First-principles data

crystal, space group, case, functional, remark, result, observed
MnFeGe2, "P4/mmm, No. 123", "P4/mmm site ordering, fraction of unlike pairs = 33%", RPA@PBEsol, doubtful: it includes the strain energy of another functional's geometry, relative energy vs. the P4/mmm ordering with 67% heteroatomic pairs -7.758 meV/atom, -
YVO3, Pnma, -, PBEsol, -, DOS near E_F (about ±0.4 eV) 0.476 states/eV per atom; spin polarisation of the electronic states near the Fermi level 97.05 %; highest spin moment of any atom 1.536 μ_B, "ordered moment = 1.72 μB (for V, at 10 K, by neutron diffraction, on a single crystal)"
Sr2Pd3Sn4Bi, P-4m2, -, r2SCAN, -, width of the energy range where the principal components of Re ε differ in sign 0.00 eV; ⟨ε_2^inter⟩ (800–2500 nm) 40, -
Li2Sn(OH)6·2H2O, P21/c, -, r2SCAN, -, bulk/shear modulus ratio 1.89; compressional wave velocity 4.84 km/s; S-wave velocity V_S 2.69 km/s; mean sound velocity v_m 3.00 km/s; T_D 443 K; κ_min 1.4 W/m·K, -
YSc3Se6, "P21/m, No. 11", Zr_Y center, r2SCAN with HSE06 band edges, -, number of unpaired electrons per defect of charge +1 0.00; number of unpaired electrons per defect of charge 0 1, -
C11H12CoN2O4, "P-1, No. 2", -, r2SCAN+rVV10, -, 2p-projected electron count per C site in the occupied bands 2.6; occupied C 2p band center relative to the valence band maximum -5.75 eV; 2p-projected electron count per O site in the occupied bands 4.7; occupied O 2p band center relative to the valence band maximum -4.48 eV, -
hexagonal Nb2GaC(0001) deposited on monoclinic YTaO4(001), -, -, r2SCAN+rVV10, this method failed a lab check: work of separation, interface separation energy 2.33 J m⁻², -
Mg3ZrIn4, "I4/mmm, No. 139", -, r2SCAN, -, L* value 84; CIE 1976 a* coordinate -3; CIELAB b* -1; chroma C* 3, -
BiScO4, "I41md, No. 109", -, r2SCAN+rVV10, -, density 6.84 g cm⁻³; E_hull (compound itself excluded from the hull) 41 meV/atom; cohesive energy 5.18 eV atom⁻¹, -
YCoSi2, "Cmcm, No. 63", -, r2SCAN, -, ΔH_f -0.7 eV atom⁻¹, -
Sm3Ni6Ga2, "Im-3m, No. 229", -, r2SCAN, -, interstitial electron count per f.u. 0.05, -
Mg3Cu3S4Te2, "P3m1, No. 156", external pressure of 2 GPa, LDA, -, computed band gap 0.0 eV, -
Zr2TiAu, "P4/mmm, No. 123", -0.8% (100) biaxial strain, MS2, -, DOS near E_F (about ±0.2 eV) 0.886 states/eV per atom; average v_F 2.571 10⁵ m/s, -
ScTaGe, P4/nmm, "(101) surface, ending in Ge over Ta", r2SCAN, -, γ_surf 2.2 J m⁻², -
B19 MoRh, -, "+2.4% [010] uniaxial strain, lateral dimensions fixed", HISS, -, DOS near E_F (about ±0.2 eV) 0.612 states/eV per atom; average v_F 6.237 10⁵ m/s; uniaxial stress (tension positive) 13.16 GPa, -
NaGaP2Se6, "P-31c, No. 163", -, r2SCAN+rVV10, -, hull distance 0.0 meV/atom; cohesive energy 3.22 eV atom⁻¹; density 4.29 g cm⁻³, -